Be2C [Fm-3m]
functional: DFT (PBEsol)
remark: without LO-TO splitting
maximum zone-center phonon frequency (no LO-TO splitting): 712 cm-1

Pd2Si2Sr [I4/mmm]
functional: PET-OMAD-S (machine-learned potential)
remark: without LO-TO splitting
maximum zone-center phonon frequency (no LO-TO splitting): 316 cm-1

K2AgSb [Cmcm]
functional: r²SCAN+rVV10
remark: without LO-TO splitting
maximum zone-center phonon frequency (no LO-TO splitting): 195 cm-1

BCLi [P6_3/mmc], under an applied pressure of 3 GPa
functional: PET-MAD-S 1.6 (machine-learned potential)
remark: without LO-TO splitting
maximum zone-center phonon frequency (no LO-TO splitting): 1088 cm-1
observed: BCLi (hexagonal, ordered B-C layers, P63/mmc) at ambient pressure: highest zone-centre phonon = 1180 cm⁻¹ (infrared reflectivity)